Calculated properties

Task: estimate the r2SCAN+U result for BaCoWO6 (C2).
Answer: average Bader charge of Ba 1.72 e, average Bader charge of Co 1.70 e, average Bader charge of W 3.18 e and average Bader charge of O -1.10 e

Q: What does r2SCAN give for AgCu(SeO4)2 (P-1)?
A: The 11 component of the elastic stiffness tensor in Voigt notation is 95.6 GPa, the 12 component of the elastic stiffness tensor in Voigt notation is 41.6 GPa, the 13 component of the elastic stiffness tensor in Voigt notation is 35.5 GPa, the 22 component of the elastic stiffness tensor in Voigt notation is 97.3 GPa, the 23 component of the elastic stiffness tensor in Voigt notation is 47.7 GPa and the 33 component of the elastic stiffness tensor in Voigt notation is 68.6 GPa.

Task: estimate the r2SCAN with spin–orbit coupling result for electron transport in δ-Y2Si2O7 (Pnma).
Answer: thermoelectric power (TEP) at 600 K with doping of 1e+18 per cubic centimetre -490 uV/K, thermoelectric power (TEP) at 600 K with doping of 1e+19 per cubic centimetre -295 uV/K and thermoelectric power (TEP) at 600 K with doping of 1e+20 per cubic centimetre -122 uV/K

Task: estimate the r2SCAN result for Ti3CTe (Cmcm).
Answer: imaginary part of the dielectric constant due to interband transitions at 3 eV 12 and imaginary part of the dielectric constant due to interband transitions at 5 eV 12

Task: estimate the PET-OMat-S (machine-learned potential) result for Ga3Al2Sb5 (I-4m2).
Answer: isotropic average of the lattice thermal conductivity tensor at 300 K 24.71 W m-1 K-1, in-plane (⊥ c) lattice thermal conductivity at 300 K 27.73 W m-1 K-1 and isotopically pure lattice thermal conductivity κ_pure at 300 K, averaged over x, y and z 25.08 W m-1 K-1

Q: What does MACE-MPA-0 (machine-learned potential) give for A15 Fe?
A: The lowest optical phonon frequency at Γ (imaginary shown as negative) is 127.4 cm^-1.

Task: estimate the r2SCAN+rVV10 result for a (10-14)-oriented Pb2PoS surface (R-3m).
Answer: VBM depth below vacuum 4.59 eV

Measurements on LiMnO4 (Cmcm) find a volume of 12.27 Å³/atom (diffraction).
Q: What does r2SCAN give for LiMnO4 (Cmcm)?
A: The average volume per atom is 11.9 Å3/atom.

Task: estimate the r2SCAN+rVV10 result for Cs3PaCl7 (Cm).
Answer: calculated energy gap 1.12 eV

Q: What does PET-OMAD-S (machine-learned potential) give for ScZrRhCu (F-43m) (+0.75% biaxial strain in the (001) plane)?
A: The average volume per atom is 16.8 Å3/atom.

Q: What does HSE06 give for MgCd2HgS4 (I-42m)?
A: The unit-cell edge length a is 5.827 Å, the c-axis length is 11.72 Å, the D_calc is 4.824 g cm⁻³, the average nearest-neighbour interatomic distance is 2.490 Å, the min. Mg–1NN distance is 2.450 Å and the largest Mg–ligand distance in the first coordination shell is 2.450 Å.

Task: estimate the SevenNet-0 (machine-learned potential) result for Sc6IrCo5 (Cmmm).
Answer: average volume per atom 15.6 Å3/atom

Task: estimate the r2SCAN result for Pd5SbSe (P4/mmm).
Answer: n(Se 4p) per atom summed over filled states 4.3 and band center ε_4p − E_F of occupied Se states -5.48 eV

Q: What does r2SCAN give for ZrIr2Pd (P4/mmm)?
A: The E_form is -0.73 eV atom⁻¹.

Q: What does PET-OMAD-S (machine-learned potential) give for the neutral V_C defect in Ti4C2AsSe (P-6m2) (32-atom supercell, referenced to the pure elements)?
A: The ΔE_f is 2.74 eV.

Q: What does r2SCAN+rVV10 give for OsInGa (Fdd2)?
A: The average volume per atom is 16.1 Å3/atom.

Task: estimate the r2SCAN result for Ca2YZrAs4 (P2/m).
Answer: Ca 3d PDOS at E_F (states/eV/Ca atom) 0.15, Y 4d PDOS at E_F (states/eV/Y atom) 0.15, Zr 4d PDOS at E_F (states/eV/Zr atom) 0.16, As 4s PDOS at E_F (states/eV/As atom) 0.003 and As 4p PDOS at E_F (states/eV/As atom) 0.48

Task: estimate the r2SCAN+U result for the (11-1) surface of V(PO4)F (C2/c) (ending in half a plane of O over P, half a plane of O and 2 O, from the bulk band edges).
Answer: surface electron affinity 8.41 eV

Q: What does r2SCAN with HSE06 band edges give for the N_Se defect in Mg2Zn3SeS4 (I-4m2) (remark: further charges may be stable)?
A: The 300 K emission peak width (FWHM) for capture of a CBM electron by the 0 charge state is 0.47 eV.

Q: What does r2SCAN give for IrPt5 (Cmmm)?
A: The Ir 5d PDOS at E_F (states/eV/Ir atom) is 2.17 and the Pt 5d PDOS at E_F (states/eV/Pt atom) is 1.44.

Q: What does r2SCAN give for Zr5NbN6 (C2/m)?
A: The n(Zr 4d) per atom summed over filled states is 2.4, the band center ε_4d − E_F of occupied Zr states is -4.54 eV, the n(Nb 4d) per atom summed over filled states is 3.7, the band center ε_4d − E_F of occupied Nb states is -3.44 eV, the n(N 2p) per atom summed over filled states is 4.1 and the band center ε_2p − E_F of occupied N states is -5.48 eV.

Task: estimate the HSE06+D3 result for Na2CuAgH4 (Pmn2_1).
Answer: E_form -0.08 eV atom⁻¹

Task: estimate the r2SCAN result for 6H-CaAlSi.
Answer: distance between the nearest aluminum and silicon atoms 2.42 Å, distance between the nearest calcium and aluminum atoms 3.17 Å and distance between the nearest calcium and silicon atoms 3.19 Å

Task: estimate the r2SCAN result for Sr2FeH6 (Fm-3m).
Answer: E_form -0.58 eV atom⁻¹

Task: estimate the r2SCAN result for ScHf2NiIr2Al3 (Amm2).
Answer: reflectivity (450 nm) 53 %, reflectivity (550 nm) 49 %, reflectivity (633 nm) 51 % and reflectivity (650 nm) 53 %

Task: estimate the r2SCAN+U+rVV10 result for CrHP2O7·7H2O (P-1).
Answer: μ_0M 0.13 T

Q: What does r2SCAN give for the Cr(2p) photoemission peak of Cr5B3 (I4/mcm) (reference: chromium, in space group 229)?
A: The Fermi-referenced E_B is 574.32 eV, the core-level shift is 0.06 eV, the core-level shift in the initial-state approximation is 0.16 eV and the final-state part of the XPS binding energy shift is -0.10 eV.

Q: What does r2SCAN give for LiAuS (Fddd)?
A: The distance between the nearest gold and sulfur atoms is 2.32 Å and the distance between the nearest lithium and sulfur atoms is 2.54 Å.

Task: estimate the r2SCAN+U result for MgNi2O3 (Immm).
Answer: rms atomic displacement of magnesium per Cartesian direction at 298 K 0.065 Å, rms atomic displacement of nickel per Cartesian direction at 298 K 0.059 Å and rms atomic displacement of oxygen per Cartesian direction at 298 K 0.065 Å

Task: estimate the r2SCAN result for a (210)-oriented Ta3B2 surface (P4/mbm).
Answer: WF 4.48 eV

Task: estimate the r2SCAN+U result for LiVO2 (C2/m) (at 600 K).
Answer: κ_L 5.1 W m-1 K-1, isotope-pure lattice thermal conductivity (LTC) 5.2 W m-1 K-1, lattice contribution to the thermal conductivity with 100 nm grains 4.6 W m-1 K-1, lattice thermal diffusivity 1.2 mm²/s, constant-volume volumetric heat capacity ρc_v 4.30 MJ/(m³ K) and heat-capacity-weighted mean anharmonic linewidth relative to frequency (%) 6.2

Q: What does DD-RSH-CAM give for the V_O defect in BaTiO3 (Amm2) (4e site (0.5, 0.24, 0.27)) (remark: further charges may be stable; By its imaginary polar vibration the perfect crystal would distort at 0 K, and these numbers are for the undistorted form)?
A: The ZPL position for hole capture by a center of charge +1 is 3.73 eV, the d_FC (hole capture, initial charge state +1) is 1.44 eV, the mean phonon energy of the q → q + 1 hole-capture transition with q = +1 is 82 meV and the lower bound on the electron–phonon coupling strength (Huang–Rhys S) for hole capture at defect charge +1 is 17.5.